Within DFT-r2SCAN, Ca2MnReO6 (space group R3) is found to have a formation energy per atom of -2.48 eV per atom. Within BLYP, the (11-20) surface plane of NaNbO3 (sodium niobium oxide) (space group R3c) (5.5-Å-thick slab) is found to have a theoretical direct band gap of 3.364 eV. Measurements on bulk NaNbO3 (Pbcm) find a smallest direct gap of 4.45 eV (295 K, spectroscopic ellipsometry). YCo3Ni2 (space group P6/mmm) (double counting: fixed, kelvin: 600) was studied in PBEsol+DMFT at 600 K with a fixed double counting, paramagnetic, where its PM-state E_gap (DMFT) equals 0.0 eV, its mass enhancement m*/m from DFT+DMFT equals 2.1, its γ_DMFT per f.u. equals 75.3 mJ/(mol K²), its largest long-time local moment (z component, paramagnetic DMFT) equals 0.7 μ_B and its largest single-axis instantaneous local moment from dynamical mean-field theory equals 1.59 μ_B. Within RPBE, the (111) surface of tetragonal MnCuAs (space group P4/nmm) is found to have a DFT-RPBE adsorption energy E_ads of H of -0.28 eV. Within DFT-r2SCAN, Li3CoNi3Al7 (space group R-3) is found to have a largest site-resolved magnetic moment of 1.05 μ_B, a Js of 0.00 T, a magnitude of the spin polarization at the Fermi level of 0.0 % and an energy of the lowest non-ferromagnetic order relative to the ferromagnetic state of -10 meV per magnetic atom. ZrNbSi (space group P3m1) was studied in DFT-PBE, where its ρλ perpendicular to the c-axis equals 10.62 10⁻¹⁶ Ω m² and its ρλ along the c-axis equals 20.70 10⁻¹⁶ Ω m². Ca2AsCl (space group R-3m) was studied in PBEsol+D3, where its effective mass of electrons equals 0.42 m_e. Within DFT-PBE, Ag6STeI2 (space group C2) (uniaxially strained by -2.25% along [001]) is found to have a reciprocal of the direction-averaged inverse hole effective mass of 0.822 m_e, a strain energy of 0.726 meV atom⁻¹ and a longitudinal stress in uniaxial tension (+) or compression (−) of -0.400 GPa. NaV2O4 (space group Pmmn) was studied in r2SCAN+U (remark: the magnetic order is undecided), where its largest site-resolved magnetic moment equals 1.37 μ_B, its Js equals 0.42 T and its energy of the lowest non-ferromagnetic order relative to the ferromagnetic state equals 0.0 meV per magnetic atom. Within VASP (PBEsol), ZnTe:As ([As] = 10^18.3 cm⁻³, growth temperature 900 °C, anion share 0.25) (remark: in holes, at the solubility limit) is found to have a log10 of the doping limit per cubic centimeter of 20.36. marcasite LiO2 (space group Pnnm) (compare: mixture) was studied in DFT (LDA), where its volume in the local-density approximation equals 7.83 Å³ per atom, its formation energy in the local density approximation equals -1.231 eV per atom and its largest magnetic moment on any atom from DFT-LDA equals 0.00 μ_B. Measurements on LiO2 (Pnnm) find a volume of 9.61 Å³/atom (diffraction). Within DFT-r2SCAN, LiCuS (space group P4/nmm) is found to have an average volume per atom of 14.4 Å³ per atom. rhombohedral sodium azide was studied in DFT-PBEsol, where its static k value equals 4.9. Measurements on it find a static permittivity of 6.4. rocksalt scandium mononitride was studied in DFT-PBEsol, where its Hill-averaged Poisson ratio equals 0.191, its longitudinal wave velocity of the polycrystalline aggregate equals 9.978 km/s, its polycrystalline transverse sound velocity equals 6.164 km/s and its Debye temperature from elastic constants equals 905.1 K. Experiment gives it a Debye temperature of 721 K. Within DFT-PBE, NiPdGe (space group P4/nmm) is found to have an average volume per atom of 13.9 Å³ per atom. A two-dimensional crystal of ZrSSe (space group P3m1) (2L) was studied in DFT (LDA), where its cleaving energy equals 0.23 J/m^2. Within r2SCAN+U+rVV10, Na2CrCl4 (space group P2_1/c) is found to have an average volume per atom of 22.0 Å³ per atom. Experiment gives it a volume of 22.69 Å³/atom (diffraction). Within DFT-PBE, HfZrN2 (space group P4/mmm) (remark: without LO-TO splitting) is found to have a highest optical phonon frequency at Γ of 503 cm-1. Within PET-OMAD-S (machine-learned potential), CsCl-type cesium bromide (pressure: 4 GPa) (remark: without LO-TO splitting) is found to have a highest optical phonon frequency at Γ of 105 cm-1. Experimentally, CsBr (Pm-3m) at ambient pressure has a highest zone-centre phonon of 76.39 cm⁻¹ (measured phonon dispersion). Within DFT-r2SCAN, SrBeAsF (space group P4/nmm) is found to have a formation energy per atom of -2.09 eV per atom. InAl3P4 (space group P-43m) (using the InAl3As4 cell parameters) was studied in HSE06@PBE, where its theoretical VBM–CBM gap equals 2.41 eV. Cs2BrCl5 (space group P2_1/m) was studied in HSE06, on the structure from r2SCAN+rVV10, where its electronic contribution to the relative permittivity at the HSE06 level equals 3.01. Within DFT (LDA), WAl5 (space group P6_322) is found to have a density of states within about 0.4 eV of the Fermi energy of 0.182 states/eV per atom. TaO2 (space group P21/c) was studied in DFT-r2SCAN, where its average volume per atom equals 11.7 Å³ per atom. As measured, TaO2 (I41/a) has a volume of 11.31 Å³/atom (diffraction). NaTlSb2S4 (space group C2) was studied in r2SCAN+rVV10, where its hole effective mass in the heaviest direction equals 0.59 m_e, its vertical energy spacing from the valence band edge to the next band below equals 1.48 eV, its minimum CB to CB+1 separation ΔE_min around the CBM equals 0.18 eV, its minimum splitting between the top two valence bands near the VBM equals 1.14 eV and its max(me*, mh*) over all directions equals 2.60 m_e. HfTi2N3 (space group C2/m) ((001)-plane biaxial strain: -3%) was studied in DFT-PBEsol, where its average volume per atom equals 9.7 Å³ per atom. Within DFT-r2SCAN, Ti9Ge (space group Cmcm) is found to have an average volume per atom of 17.0 Å³ per atom. Within r2SCAN+rVV10, Ba2AsF (space group R-3m) is found to have a formation energy per atom of -2.29 eV per atom. NiAs-type VTe (space group P63/mmc) was studied in DFT-PBE, where its average volume per atom equals 21.8 Å³ per atom. When VTe (P63/mmc) is measured, the volume is 20.61 Å³/atom (diffraction). Within r2SCAN+rVV10, KB2PO6 (space group Pna2_1) is found to have a density of 2.46 g/cc and a cohesive energy of 5.95 eV per atom. Within DFT-r2SCAN, anti-CdI2-type tantalum hemicarbide (uniaxially strained by +2% along [0001]) (remark: doubtful) is found to have a Fermi-surface average of vF of 4.381 10⁵ m/s. SrPbSnI6 (space group R3m) was studied in rev-vdW-DF2, where its magnetization M equals 0.00 μ_B/atom.